Simulation summary

We ran r²SCAN+rVV10 with HSE06 band edges on SiC (110) [F-43m]/AlP (110) and found that its ΔEv (SiC relative to AlP) is -0.311 eV and its ΔEc (SiC relative to AlP) is -0.352 eV.
When Sr2Au in I4/mmm is calculated with r²SCAN, the mean magnitude of the group velocity on the Fermi surface is 4.990 10⁵ m/s, the free-carrier plasma energy averaged over all directions is 4.427 eV, the ħω_p,ab is 4.393 eV, the c-axis unscreened plasma energy is 4.492 eV, the ρ0λ averaged over transport directions is 15.57 10⁻¹⁶ Ω m² and the ab-plane ρ × λ is 15.04 10⁻¹⁶ Ω m².
When tetragonal Au₉Zn₄ in I4/m is calculated with r²SCAN, the Au 5d partial density of states at the Fermi level per eV per Au atom is 0.077 and the Zn 3d partial density of states at the Fermi level per eV per Zn atom is 0.005.
We ran r²SCAN on triclinic Mo₁₁RuSi₂₄ in P1 and found that its mean atomic volume is 13.3 A^3/atom.
We ran Boltzmann equation in r²SCAN+rVV10 on monoclinic VS₃ in P2₁/m (remark: without scattering by spins) and found that its ratio of the largest to the smallest principal lattice thermal conductivity at 300 K in r2SCAN with van der Waals interactions is 10.5, its lowest principal lattice thermal conductivity at 300 K from the phonon Boltzmann equation with r2SCAN force constants is 1.25 W/(m·K) and its direction-averaged lattice contribution to the thermal conductivity at 300 K from Boltzmann transport theory at the r2SCAN level is 7.91 W/(m·K).
Measurements on Y2NiMnO6 (P21/c) find an ordered moment of 3.12 μB (for Mn, 10 K, neutron powder diffraction) and an ordered moment of 1.77 μB (for Ni, 10 K, neutron powder diffraction). We ran HSE on Y2NiMnO6 in P21/c and found that its magnitude of the largest Mn magnetic moment within atomic spheres is 2.70 μ_B and its magnitude of the largest Ni magnetic moment within atomic spheres is 1.67 μ_B.
We ran r²SCAN on Mo dissolved in Cu at 550 K and found that its intergranular segregation free energy is -0.449 eV, its grain boundary segregation energy for the lowest-energy site is -0.563 eV and its solute relaxation volume is 5.63 Å3.
When n-type conduction in triclinic Cd(C₂H₆OS)₂(SCN)₂ in P-1 is calculated with r²SCAN + spin-orbit coupling, the S at carrier concentration 1e+18 cm⁻³ and T = 900 K is -772 μV/K, the S at carrier concentration 1e+19 cm⁻³ and T = 900 K is -573 μV/K, the S at carrier concentration 1e+20 cm⁻³ and T = 900 K is -375 μV/K and the S at carrier concentration 1e+21 cm⁻³ and T = 900 K is -174 μV/K.
We ran r²SCAN on NaPb2NpO6 in P21/c and found that its neptunium electric field gradient (Vzz) is -50.9 ×10²¹ V/m² and its EFG asymmetry parameter η at the Np site is 0.95.
We ran r²SCAN on monoclinic Sr₂PdGe₂ in C2/m and found that its volume-normalised absorption cross-section of a small spherical particle in water over 400–700 nm is 21 μm²/μm³ and its volume-normalised absorption cross-section of a small spherical particle in water over 700–1350 nm is 8.2 μm²/μm³.
In experiments on KTaO3 (Pm-3m), the electron mass is 0.8 m_e (perovskite, density-of-states, Seebeck coefficient). When perovskite potassium tantalum oxide is calculated with SCAN, the electron effective mass is 0.41 mₑ.
When tetragonal Ni₁₂Sn₃Sb in P4/mmm is calculated with r²SCAN, the density of states at the Fermi level with spin-orbit coupling is 0.27 per eV per atom.